| formula | symmetry | system | method | remark | result | measured |
|---|---|---|---|---|---|---|
| Ba2MgF6 | P-3m1 | at a temperature of 300 K | r2SCAN meta-GGA | - | 3rd-order/2nd-order force ratio in percent for thermal displacements with classical statistics 17; four-phonon percentage of the total scattering rate of heat-carrying phonons 15; percentage contribution of tunneling to thermal conductivity 17 | - |
| Hf3NiAl2N | Fd-3m | - | r2SCAN meta-GGA | - | K_0 175 GPa | - |
| Nb2Cr3Mo4 | P-3m1 | - | MACE-MPA-0 (machine-learned potential) | - | E_f 0.06 eV/atom | - |
| Pa-3 FeS2(100) on P4/nmm SmSF(001) | - | - | r²SCAN+rVV10 with HSE06 band edges | 4f levels left out | barrier height for holes going from FeS2 to SmSF 0.826 eV; barrier height for electrons going from SmSF to FeS2 1.03 eV | - |
| Nb3Ni6Al2 | Im-3m | - | r2SCAN meta-GGA | - | unscreened Drude ħω_p 3.47 eV; energy of the lowest plasmon mode 16.22 eV; LSPR quality factor −ε′/ε″ (λ = 633 nm) 0.05; solar absorptance of an opaque sample 36 %; visible light transmittance of a 10 nm film 15 %; mean interband ε″ (800–2500 nm) 48 | - |
| Ba6Sr3Ca2 | C2/m | - | r2SCAN meta-GGA | - | logarithmic derivative of the magnetic moment with respect to volume 0.04; bulk modulus under hydrostatic loading 9.7 GPa | - |
| Pb2Sn2MgTe5 | R3m | - | r2SCAN meta-GGA | - | density ρ 6.771 g/cm³; average nearest-neighbour interatomic distance 3.145 Å; unit-cell edge length a 4.494 Å; c 55.28 Å; ⟨d⟩ from the Mg site to its 2 NNs 3.008 Å | - |
| cadmium orthogermanate (Cd2GeO4) | R-3 | - | r2SCAN meta-GGA | - | volume 14.9 Å³/atom | Cd2GeO4 (Pnma): volume 13.54 Å³/atom (diffraction) |
| Rb3Na2MgF9 | P-3m1 | - | r2SCAN meta-GGA | - | electric field gradient V_zz at Na -0.27 ×10²¹ V/m²; asymmetry parameter η of the Na EFG tensor 0.00; absolute value of the nuclear quadrupole coupling constant of sodium 0.671 MHz; highest NQR transition frequency for Na 0.336 MHz; electric field gradient V_zz at Mg -0.13 ×10²¹ V/m²; asymmetry parameter η of the Mg EFG tensor 0.00 | - |
| Ba3HfZrTiO9 | P3m1 | - | DFT (PBEsol) | - | mean clamped-ion dielectric constant 5.351; long-wavelength index of refraction (isotropic average) 2.313; refractive index difference n_e − n_o -0.004 | - |
| NaNd2RuO6 | P21/c | at a temperature of 300 K | r2SCAN meta-GGA | - | frequency at 50% cumulative lattice thermal conductivity 48 cm^-1; frequency at 90% cumulative lattice thermal conductivity 140 cm^-1 | - |
| KLi2As | Pmmn | - | HSEsol | - | computed band-gap energy 1.37 eV | - |
| La2PdPt4Si3 | P-4m2 | - | r2SCAN meta-GGA | - | La 5d projected DOS at the Fermi level (states/eV per La atom) 0.64; La 4f projected DOS at the Fermi level (states/eV per La atom) 0.084; Pd 4d projected DOS at the Fermi level (states/eV per Pd atom) 0.44; Pt 5d projected DOS at the Fermi level (states/eV per Pt atom) 0.35; Si 3p projected DOS at the Fermi level (states/eV per Si atom) 0.54 | - |
| Mg2AuGe | P4/mmm | - | r2SCAN meta-GGA | - | lightness in the CIE L*a*b* color space 95; CIELAB a* -1; CIELAB b* (+ yellow, − blue) 9; chroma C* 9 | - |
| Ag6ZnGa5 | C2/m | - | r2SCAN meta-GGA | - | Ag 4d projected DOS at the Fermi level (states/eV per Ag atom) 0.061; Zn 3d projected DOS at the Fermi level (states/eV per Zn atom) 0.008; Ga 4s projected DOS at the Fermi level (states/eV per Ga atom) 0.12; Ga 4p projected DOS at the Fermi level (states/eV per Ga atom) 0.36 | - |
| amorphous Zn39Sn33Ge28 oxide | - | - | r²SCAN with HSE06's shift | a learned potential made the glass | refractive index (633 nm) 1.958 | - |
| PF3 | P213 | - | HSE06+D3 | - | computed band-gap energy 7.43 eV | - |
| Cu2MgSiTe3S | Cm | (001) surface, ending in half a plane of Cu over 2 Te and, on the other side, ending in half a plane of Cu over Te | r²SCAN+rVV10 | - | average surface energy of the two slab faces 0.46 J/m2; tensile surface stress averaged over both faces and all in-plane directions 0.0 N/m | - |
| Hf2CoIr | P4/mmm | - | r²SCAN + spin-orbit coupling | - | orbital magnetic moment of hafnium with spins along c -0.003 Bohr magnetons; orbital magnetic moment of cobalt with spins along c 0.075 Bohr magnetons; Hf orbital moment for magnetization along the a axis 0.000 Bohr magnetons; Co orbital moment for magnetization along the a axis 0.077 Bohr magnetons | - |
| Bi2SiSe4 | R3m | - | r²SCAN+rVV10 | - | K_0 35 GPa | - |
| Cr5Al(110) surface | P4/mmm | slab thickness = 6.1 Å | DFT (PBEsol) | doubtful | surface energy 3.05 J/m2 | - |
| V6CrFe | C2/m | - | r2SCAN meta-GGA | - | 3d orbital population per V atom (occupied states) 4.0; E_F-referenced center of mass of the occupied V 3d partial DOS -1.51 eV; 3d orbital population per Cr atom (occupied states) 5.2; E_F-referenced center of mass of the occupied Cr 3d partial DOS -1.94 eV; 3d orbital population per Fe atom (occupied states) 6.7; E_F-referenced center of mass of the occupied Fe 3d partial DOS -2.58 eV | - |
| tungsten digermanide (WGe2) | I4/mmm | biaxially strained by +2.4% in the (001) plane | r2SCAN meta-GGA | - | unit-cell edge length a 3.403 Å; c 8.102 Å; density ρ 11.65 g/cm³; average nearest-neighbour interatomic distance 2.665 Å; shortest bond length from Ge to its first coordination sphere 2.629 Å; distance from Ge to its farthest first-shell neighbor 2.795 Å | WGe2 (β, MoSi2 type, I4/mmm): a = 3.32, c = 8.192 Å (synthesised at high pressure); unstrained WGe2 (MoSi2 type, I4/mmm): density 12.1 g/cm³ (X-ray density, Ge-rich limit of homogeneity range, X-ray powder diffraction) |
| RbCa2O6I | R-3 | - | DFT (PBEsol) | - | K_0 66 GPa | - |
| C32H26F10N2O4 | P-1 | - | r²SCAN+rVV10 shifted to the HSE06 gap | - | photon energy at which the direct absorption coefficient reaches 1 μm⁻¹ 4.07 eV; computed blueshift of the absorption onset from the bandgap 0.01 eV; photon energy at which the direct absorption coefficient reaches 10 μm⁻¹ 5.54 eV; α_direct at λ = 589 nm 0.00 per μm; ideal PCE at 0.5 μm absorber thickness (direct transitions only) 0.0 % | - |
| Na2C2O4N8·3H2O | C2 | - | r2SCAN meta-GGA | - | elastic stiffness C46 -3.1 GPa | - |
| RbRh3S5 | C2/m | - | r2SCAN meta-GGA | - | average Bader charge of Rb 0.82 e; average Bader charge of Rh 0.61 e; average Bader charge of S -0.53 e | - |
| film of a-Sr0.7Al0.3O0.99N0.11 on Ge | - | - | dielectric-dependent PBE0 | a learned potential made the glass; this method failed its lab check | computed forbidden gap width of the dielectric 4.035 eV | - |
| Li3YBi2 | P-3m1 | - | r2SCAN meta-GGA | - | elastic stiffness C11 90.8 GPa; elastic stiffness C12 17.9 GPa; elastic stiffness C13 18.8 GPa; elastic stiffness C33 82.4 GPa; elastic stiffness C44 32.6 GPa; elastic stiffness C14 -14.3 GPa | - |
| Zr4In2CP | P-3m1 | - | r2SCAN meta-GGA | - | electric field gradient V_zz at In -25.4 ×10²¹ V/m²; asymmetry parameter η of the In EFG tensor 0.00; absolute value of the nuclear quadrupole coupling constant of indium 474 MHz; highest NQR transition frequency for In 79.0 MHz; electric field gradient V_zz at C 0.06 ×10²¹ V/m²; asymmetry parameter η of the C EFG tensor 0.00 | - |
| Ag6Au5Bi | Cmmm | - | r2SCAN meta-GGA | - | N(E_F) including spin-orbit coupling 0.31 per eV per atom | - |
| monoclinic HfO2 | P21/c | Na on Hf's site | r²SCAN with HSE06 band edges | - | PL band width W(300 K) for electron capture by the -2 state 0.74 eV | - |